Simulation summary

Q: What does DFT-LDA give for CaTi2O4-type magnesium chromite?
A: The Cr spin magnetic moment ms is 2.10 Bohr magnetons.
Measurements on MgCr2O4 (I41/amd) find an ordered moment of 1.94 μB (for Cr, neutron diffraction).